Computed values

MgSiN₂ (space group R3̄m) / PBE / low-frequency dielectric constant 16.4; vs lab value: MgSiN2 (Pna21): static permittivity 9.5 (powder)
TiSiC₂ (space group P3m1), on the lattice of HfSiC2 / r2SCAN / low-frequency dielectric constant 18.9
InAlN2 (space group R-3m), -0.5% biaxial strain in the (0001) plane / PBEsol / low-frequency dielectric constant 27.6
LiY3SiSe7 (space group P63) / r2SCAN+rVV10 / low-frequency dielectric constant 16.2